First-principles data

Al₂Hf in No. 139 by DFT-PBE -> density of states within about 0.2 eV of the Fermi energy 0.442 states/eV per atom, mean Fermi velocity ⟨v_F⟩ 5.693 10⁵ m/s
RbSe₂ in No. 139 by DFT-PBEsol -> density of states within about 0.2 eV of the Fermi energy 0.991 states/eV per atom, mean Fermi velocity ⟨v_F⟩ 2.902 10⁵ m/s, intraband plasma frequency ω_p (isotropic average) 2.871 eV, intraband plasma frequency ω_p (E ∥ ab) 1.996 eV, Drude plasma energy ħω_p along the c axis 4.095 eV, mean ρ_0 × λ over crystal directions 19.98 10⁻¹⁶ Ω m²
beta-tin in No. 141, +0.8% isotropic strain within the (001) plane by DFT-PBEsol -> density of states within about 0.2 eV of the Fermi energy 0.474 states/eV per atom, mean Fermi velocity ⟨v_F⟩ 12.96 10⁵ m/s, intraband plasma frequency ω_p (isotropic average) 9.148 eV, intraband plasma frequency ω_p (E ∥ ab) 9.415 eV, Drude plasma energy ħω_p along the c axis 8.591 eV, mean ρ_0 × λ over crystal directions 8.207 10⁻¹⁶ Ω m²
SnCuAg in No. 160 by DFT-PBE -> density of states within about 0.2 eV of the Fermi energy 0.334 states/eV per atom, mean Fermi velocity ⟨v_F⟩ 9.417 10⁵ m/s
hcp Zn in P63/mmc, +4.5% biaxial strain in the (11-20) plane, other dimensions held by DFT-PBEsol -> density of states within about 0.2 eV of the Fermi energy 0.234 states/eV per atom, mean Fermi velocity ⟨v_F⟩ 13.10 10⁵ m/s, intraband plasma frequency ω_p (isotropic average) 8.998 eV, mean ρ_0 × λ over crystal directions 9.079 10⁻¹⁶ Ω m², mean in-plane stress σ_∥ (positive = tensile) 7.138 GPa [observed: unstrained Zn (P63/mmc): plasma energy 10 eV]
Be₂CaGe₂(100) surface in No. 129, 12.1 Å slab by DFT (LDA) -> density of states within about 0.2 eV of the Fermi energy 0.220 states/eV per atom
MoHfCN in No. 156 by DFT-PBEsol -> density of states within about 0.2 eV of the Fermi energy 0.358 states/eV per atom, mean Fermi velocity ⟨v_F⟩ 3.573 10⁵ m/s, modulus of rigidity (Hill average) 178.9 GPa, VRH Young's modulus 447.0 GPa, elastic tensor component C11 523.5 GPa, elastic tensor component C12 197.9 GPa
W₃Ti in No. 65 by DFT-PBEsol -> density of states within about 0.2 eV of the Fermi energy 0.765 states/eV per atom, mean Fermi velocity ⟨v_F⟩ 4.740 10⁵ m/s, intraband plasma frequency ω_p (isotropic average) 6.564 eV, mean ρ_0 × λ over crystal directions 7.506 10⁻¹⁶ Ω m²
B2 RuAl in Pm-3m, +4.5% shear strain between [110] and [001] by DFT-PBEsol -> density of states within about 0.2 eV of the Fermi energy 0.775 states/eV per atom, mean Fermi velocity ⟨v_F⟩ 5.630 10⁵ m/s, intraband plasma frequency ω_p (isotropic average) 7.874 eV, mean ρ_0 × λ over crystal directions 5.542 10⁻¹⁶ Ω m², E_strain 11.34 meV atom⁻¹, shear component of the stress tensor 6.159 GPa
Ta₃Nb in No. 123 by vdW-DF2 -> density of states within about 0.2 eV of the Fermi energy 1.549 states/eV per atom, mean Fermi velocity ⟨v_F⟩ 4.755 10⁵ m/s
AlB2-type scandium diboride, -0.8% isotropic strain within the (101̄0) plane by DFT-PBE -> density of states within about 0.2 eV of the Fermi energy 0.306 states/eV per atom, mean Fermi velocity ⟨v_F⟩ 5.993 10⁵ m/s, E_strain 1.936 meV atom⁻¹, mean in-plane stress σ_∥ (positive = tensile) -4.025 GPa
HfSTe, two-dimensional structure, bilayer, 180° twist, S on top of Te by PBE+D3(BJ) -> density of states within about 0.2 eV of the Fermi energy 0.216 states/eV per atom, adhesion energy between the two layers 0.280 J m-2
nickel monoboride in No. 63, under 9 GPa pressure by LDA (VWN) -> density of states within about 0.2 eV of the Fermi energy 0.270 states/eV per atom, mean Fermi velocity ⟨v_F⟩ 4.941 10⁵ m/s
TaRuNiAl in P4mm by DFT-r2SCAN -> density of states within about 0.2 eV of the Fermi energy 0.890 states/eV per atom, mean Fermi velocity ⟨v_F⟩ 3.014 10⁵ m/s, modulus of rigidity (Hill average) 62.80 GPa, VRH Young's modulus 171.1 GPa, elastic tensor component C11 266.8 GPa, elastic tensor component C12 144.8 GPa
Ga₂AgTi in No. 187 by DFT-r2SCAN -> density of states within about 0.2 eV of the Fermi energy 0.517 states/eV per atom, mean Fermi velocity ⟨v_F⟩ 3.902 10⁵ m/s, modulus of rigidity (Hill average) 57.10 GPa, VRH Young's modulus 145.8 GPa, elastic tensor component C11 168.2 GPa, elastic tensor component C12 65.88 GPa
Bi₂InTl(100) surface in No. 51, 7.2 Å slab by revPBE (remark: doubtful) -> density of states within about 0.2 eV of the Fermi energy 0.577 states/eV per atom
RuCu2Al in F-43m, on the lattice of NiCu2Al by AM05 (remark: doubtful) -> density of states within about 0.2 eV of the Fermi energy 0.331 states/eV per atom
Ru₂NbAl in No. 123 by DFT-PBEsol -> density of states within about 0.2 eV of the Fermi energy 0.298 states/eV per atom, mean Fermi velocity ⟨v_F⟩ 4.542 10⁵ m/s, modulus of rigidity (Hill average) 117.4 GPa, VRH Young's modulus 302.6 GPa, elastic tensor component C11 391.0 GPa, elastic tensor component C12 161.3 GPa
NbHfCN in No. 156 by DFT-r2SCAN -> density of states within about 0.2 eV of the Fermi energy 0.149 states/eV per atom, modulus of rigidity (Hill average) 160.3 GPa, VRH Young's modulus 404.8 GPa, elastic tensor component C11 550.1 GPa, elastic tensor component C12 172.8 GPa, elastic tensor component C13 127.0 GPa
Ta₂Ti(0001) surface in No. 164, 14.1 Å slab by DFT-PBE -> density of states within about 0.2 eV of the Fermi energy 1.667 states/eV per atom
WC-type NbN in P-6m2, +2% uniaxial strain along [11-20], other dimensions held by DFT-r2SCAN -> density of states within about 0.2 eV of the Fermi energy 0.082 states/eV per atom, E_strain 7.717 meV atom⁻¹, stress along the uniaxial loading direction (positive for tension) 11.23 GPa
CuY in No. 221 by DFT-PBEsol -> density of states within about 0.2 eV of the Fermi energy 0.582 states/eV per atom, mean Fermi velocity ⟨v_F⟩ 5.840 10⁵ m/s, modulus of rigidity (Hill average) 37.83 GPa, VRH Young's modulus 97.61 GPa, elastic tensor component C11 123.3 GPa, elastic tensor component C12 54.69 GPa [observed: C11 116 GPa, C12 48.4 GPa (300 K, experiment quoted from Morris et al. 2004)]
AgIr₂W in No. 123 by DFT (LDA) -> density of states within about 0.2 eV of the Fermi energy 0.791 states/eV per atom, mean Fermi velocity ⟨v_F⟩ 5.259 10⁵ m/s
tantalum disulfide, two-dimensional structure, bilayer, 180° twist, S on top of Ta by rev-vdW-DF2 -> density of states within about 0.2 eV of the Fermi energy 0.756 states/eV per atom, adhesion energy between the two layers 0.393 J m-2
hcp yttrium, +0.5% isotropic strain within the (0001) plane by AM05 -> density of states within about 0.2 eV of the Fermi energy 1.926 states/eV per atom, mean Fermi velocity ⟨v_F⟩ 2.652 10⁵ m/s, E_strain 0.404 meV atom⁻¹, mean in-plane stress σ_∥ (positive = tensile) 0.449 GPa
Pd, (001) film, about 14 Å thick by DFT-PBE -> density of states within about 0.2 eV of the Fermi energy 2.264 states/eV per atom
Ba2N in R-3m, +3% biaxial strain in the (0001) plane, other dimensions held by optB88-vdW -> density of states within about 0.2 eV of the Fermi energy 0.523 states/eV per atom, mean Fermi velocity ⟨v_F⟩ 3.165 10⁵ m/s, mean in-plane stress σ_∥ (positive = tensile) 2.150 GPa
titanium in No. 191 by DFT-r2SCAN -> density of states within about 0.2 eV of the Fermi energy 0.801 states/eV per atom, mean Fermi velocity ⟨v_F⟩ 2.260 10⁵ m/s, intraband plasma frequency ω_p (isotropic average) 2.778 eV, intraband plasma frequency ω_p (E ∥ ab) 2.724 eV, Drude plasma energy ħω_p along the c axis 2.883 eV, mean ρ_0 × λ over crystal directions 18.88 10⁻¹⁶ Ω m² [observed: Ti (P63/mmc): plasma energy 2.52 eV (Drude fit by eye to infrared optical constants)]
epsilon-ZrH2 in I4/mmm, -3.6% uniaxial strain along [100] by WC -> density of states within about 0.2 eV of the Fermi energy 0.270 states/eV per atom, mean Fermi velocity ⟨v_F⟩ 3.633 10⁵ m/s, intraband plasma frequency ω_p (isotropic average) 3.592 eV, mean ρ_0 × λ over crystal directions 17.16 10⁻¹⁶ Ω m²
NiIrGe₂(100) surface in No. 31, 3.6 Å slab by DFT (LDA) -> density of states within about 0.2 eV of the Fermi energy 0.739 states/eV per atom
MoPt2-type Pt₂V in No. 71 by optB88-vdW -> density of states within about 0.2 eV of the Fermi energy 0.680 states/eV per atom, mean Fermi velocity ⟨v_F⟩ 4.721 10⁵ m/s
HgCsSe in No. 63, cell parameters taken from CsAuSe by DFT-PBEsol -> density of states within about 0.2 eV of the Fermi energy 0.922 states/eV per atom